Calculated properties

PET-OMat-S (machine-learned potential) predicts that ZrMo$_2$ Laves phase (ε$_{biax}$ = +1.2% in the (001) plane) has a volume per atom of 19 A^3/atom. When unstrained ZrMo2 (Fd-3m) is measured, the volume is 18.36 Å³/atom (diffraction).

MACE-MPA-0 (machine-learned potential) gives orthorhombic K$_2$SbNbO$_6$ (Pmm2) a volume per atom of 13 A^3/atom.